Simulation summary

| formula | space group | system | functional | remark | result | experiment |
|---|---|---|---|---|---|---|
| ErWB4 | Pbam | (110) surface | r2SCAN meta-GGA | - | workfunction 4.43 eV | - |
| WY<sub>6</sub>O<sub>12</sub> | R-3 | substitutional N on the O site (N<sub>O</sub>), site 18f at 0.04 0.18 0.89 | r²SCAN with HSE06 band edges | - | 300 K emission peak width (FWHM) for capture of a CBM electron by the 0 charge state 0.75 eV | - |
| NbMgSr<sub>2</sub>O<sub>6</sub> | C2/m | +1.5% biaxial strain in the (001) plane | r2SCAN meta-GGA | - | average volume per atom 13.0 A^3/atom | - |
| Heusler MnRh<sub>2</sub>Ge | Fm-3m | - | r2SCAN meta-GGA | - | average interband ε<sub>2</sub> from 800 to 2500 nm 17.7; spectrally averaged (700–1350 nm) volume-normalised absorption of a small nanosphere in water 7.0 μm² per μm³; spectrally averaged (400–700 nm) volume-normalised absorption of a small nanosphere in water 14.1 μm² per μm³ | - |
| SnTl<sub>2</sub>Cl<sub>6</sub> | Fm-3m | - | r²SCAN and r²SCAN+rVV10 | - | high-frequency relative permittivity 3.75; phonon contribution to the static permittivity 14.6; real part of the refractive index 1.94; birefringence 0.000; reflectance in the transparent region below the gap 0.102; electronic polarizability α<sub>e</sub> 27.4 Å³ per formula unit | refractive index = 1.886 (powder, at 589 nm, grain immersion in white light) |
| Ni<sub>2</sub>Sc<sub>3</sub> | P-3m1 | - | r2SCAN meta-GGA | - | absorption cross section per unit volume of a small sphere in water from 400 to 700 nm 18 μm²/μm³; absorption cross section per unit volume of a small sphere in water from 700 to 1350 nm 7.3 μm²/μm³ | - |
| MgSnP2O8 | C2/m | - | PET-OMAD-S (machine-learned potential) | - | bulk elastic modulus 81 GPa | - |
| Y2O3 | Pbcn | - | HSE06 hybrid DFT | - | calculated band gap 5.99 eV | Y2O3 (Ia-3): band gap = 5.5 eV |
| monoclinic FeUGe | - | - | r2SCAN meta-GGA | - | calculated SOC-corrected band gap 0.00 eV | band gap = 0 eV (a metal, no gap) |
| AgTaO3 | P4/mbm | holes | HSE06+SOC | - | thermopower S with 1e+18 carriers/cm³ at 300 K 565 μV K⁻¹; thermopower S with 1e+19 carriers/cm³ at 300 K 369 μV K⁻¹; thermopower S with 1e+20 carriers/cm³ at 300 K 192 μV K⁻¹; thermopower S with 1e+21 carriers/cm³ at 300 K 128 μV K⁻¹ | - |
| MnPt5 | Cmmm | +2% biaxial strain in the (010) plane | DFT-LDA | - | calculated band gap 0.00 eV | - |
| TlHPO<sub>3</sub> | P2<sub>1</sub>/c | - | r2SCAN meta-GGA | - | ratio of bulk modulus to shear modulus 1.89; longitudinal acoustic velocity 2.59 km/s; transverse wave speed c<sub>T</sub> 1.44 km/s; average elastic wave velocity v<sub>m</sub> 1.61 km/s; Debye temp. 193 K; minimum lattice contribution to the thermal conductivity 0.50 W/(m K) | - |
| Np<sub>2</sub>LaLi<sub>3</sub>S<sub>6</sub> | C2/m | - | r2SCAN meta-GGA | - | average volume per atom 22.2 A^3/atom | - |
| NiMg<sub>5</sub>O<sub>6</sub> | C2/m | at 300 K | r²SCAN+U | - | phonon thermal conductivity 27 W/(m K); isotopically pure κ<sub>ph</sub> 28 W/(m K); lattice thermal conductivity κ<sub>L</sub> for 100 nm grains 14 W/(m K); thermal diffusivity due to phonons 8.0 mm²/s; volumetric heat capacity at constant volume 3.34 MJ/(m³ K); heat-capacity-weighted anharmonic linewidth-to-frequency ratio in percent 0.82 | - |
| BaCo(SO4)2 | P-1 | - | r²SCAN+U | - | average vibrational frequency of the barium atoms 89 cm⁻¹; average vibrational frequency of the cobalt atoms 200 cm⁻¹; average vibrational frequency of the sulfur atoms 687 cm⁻¹; average vibrational frequency of the oxygen atoms 506 cm⁻¹ | - |
| Rh<sub>3</sub>Co<sub>2</sub>Ru<sub>3</sub> | Pmm2 | - | r2SCAN meta-GGA | - | net spin moment 0.60 μ_B/atom | - |
| Sc10Ge3Sb3 | P-62m | - | r2SCAN meta-GGA | - | 450 nm reflectance 41 %; 550 nm reflectance 45 %; 633 nm reflectance 47 %; 650 nm reflectance 47 % | - |
| CuSiO3 | Pmma | -0.5% biaxial strain in the (001) plane | DFT-LDA | not the ground state | maximum local spin moment 0.639 μB | - |
| α-NaFeO2-type HfSrN<sub>2</sub> | - | - | r²SCAN+SOC | The undoped crystal's own electrons and holes change the coefficient by 10 μV/K or more up to 10¹⁸ per cm³ at 600 K and up to 10¹⁹ at 900 K, and the second set's often at heavier doping and lower temperature too. Those values, of which some even have their sign reversed, hang on the gap, and on giving electrons and holes the same relaxation time. r2SCAN usually makes a gap too narrow. HSE06 gives these bands a gap of 1.13 eV | Seebeck coefficient at zero doping and 300 K with 1/τ(E) ∝ DOS(E) -110 μV K⁻¹; Seebeck coefficient at zero doping and 600 K with 1/τ(E) ∝ DOS(E) -212 μV K⁻¹; Seebeck coefficient at zero doping and 900 K with 1/τ(E) ∝ DOS(E) -228 μV K⁻¹ | - |
| CaSr<sub>2</sub>Te<sub>3</sub> | P-3m1 | - | DFT (PBEsol) | - | lowest q = 0 optical phonon frequency ν<sub>opt</sub> (minus sign if imaginary) 66.18 cm⁻¹; average high-frequency dielectric constant 6.455; average κ<sub>L</sub> at 300 K 5.763 W/(m K); basal-plane (⊥ c) lattice thermal conductivity at T = 300 K 5.656 W/(m K); lattice thermal conductivity parallel to c (300 K) 5.978 W/(m K); average lattice thermal conductivity of the isotopically pure crystal at 300 K 5.923 W/(m K) | - |
| Ni<sub>10</sub>ZrCa | Pmmm | - | r2SCAN meta-GGA | - | net spin moment 0.32 μ_B/atom | - |
| CdMg3O4 | Pmm2 | - | r2SCAN meta-GGA | - | threshold energy for strong absorption (10 per micrometer) 3.494 eV; reflectance R at λ = 589 nm 9.724 %; refractive index n (λ = 589 nm) 1.906; 589 nm extinction coefficient 0.000; refractive index n (λ = 193 nm) 1.904; 193 nm extinction coefficient 0.373 | - |
| Ta<sub>2</sub>As | Pnnm | - | r²SCAN+rVV10, from the optical spectrum | - | Drude plasma frequency 2.81 eV | - |
| ScBiTeO<sub>6</sub>(10-12) slab | P-31c | top layer O, then O and O, from the bulk band edges | HSE06 hybrid DFT | - | surface ionization potential 7.26 eV | - |